Calculated properties

* tetragonal CaV2Ir2 (I4/mmm): DFT (r2SCAN) absorption of a small sphere in water (400 to 700 nm) 14 μm²/μm³, absorption of a small sphere in water (700 to 1350 nm) 5.8 μm²/μm³
* monoclinic SnGe3Se4 (Pm): r2SCAN+rVV10 shifted to the HSE06 gap refractive index at 589 nm (at 9° from a) 4.58, refractive index at 589 nm (along b) 4.98, refractive index at 589 nm (nearly perpendicular to the ab plane) 5.07
* orthorhombic PdPtS2 (Pmna), calculated at 600 K: DFT (r2SCAN) lattice thermal conductivity (a) 16 W/(m K), lattice thermal conductivity (b) 17 W/(m K), lattice thermal conductivity (c) 18 W/(m K)
* AgCd2GaS4 (Pmn21): HSE12s calculated smallest direct gap 2.364 eV; vs experiment: band gap = 2.28 eV (single crystal, 297 K, optical absorption edge)